Simulation summary

NiMn5S8 (F-43m, #216) was studied in DFT-r2SCAN, where its volume equals 18 Å^3/atom.
CaScTe2 (R-3m, #166) was studied in DFT-r2SCAN, where its volume equals 28 Å^3/atom.
TiV4W (F-43m, #216) was studied in DFT-HSE06, where its volume equals 14 Å^3/atom.
Cu3Fe3Se8 (R-3m, #166) was studied in DFT-r2SCAN, where its volume equals 19 Å^3/atom.
NaRh3B (P6/mmm, #191) was studied in DFT-r2SCAN, where its volume equals 14 Å^3/atom.
Within DFT-r2SCAN, Pd3Al (Cmmm, #65) is found to have a volume of 15 Å^3/atom.
TiRhPdCu (Pmmm) was studied in DFT-r2SCAN, where its volume equals 14 Å^3/atom.
Within BEEF-vdW, InSc3STe5 (Cm, #8) is found to have a volume of 32 Å^3/atom.
Within DFT-r2SCAN, K3Ca2H7 (I4/mmm, #139) is found to have a volume of 19 Å^3/atom.
Within DFT-r2SCAN, Mg2RuGa (P63/mmc, #194) is found to have a volume of 18 Å^3/atom.
LiAgSc2Se3Te (P1, #1) was studied in DFT-r2SCAN, where its volume equals 29 Å^3/atom.
When KMgBO3 (P213) is measured, the volume is 13.30 Å³/atom (295 K, diffraction). Within DFT-r2SCAN, KMgBO3 (P213) is found to have a volume of 13 Å^3/atom.